[DFT (PBE)] NaW2O6 [P4/mmm], compare: elements: V_atom (PBE) = 12.82 Å^3/atom, formation energy (DFT-PBE) = -2.174 eV atom⁻¹
[DFT (PBE)] TaON [P21/m], compare: structure: V_atom (PBE) = 11.00 Å^3/atom, formation energy (DFT-PBE) = -1.839 eV atom⁻¹ [experiment: TaON (P21/c): volume = 10.76 Å³/atom (diffraction)]
[DFT (PBE)] LuHg8Ga [R-3m], compare: mixture: V_atom (PBE) = 24.49 Å^3/atom, formation energy (DFT-PBE) = -0.056 eV atom⁻¹
[DFT (PBE)] hexagonal tantalum diboride, compare: mixture: V_atom (PBE) = 9.22 Å^3/atom, formation energy (DFT-PBE) = -0.653 eV atom⁻¹ [experiment: volume = 8.90 Å³/atom (diffraction), formation enthalpy = -209.2 kJ/mol, or -0.7227 eV/atom (hexagonal, 298 K)]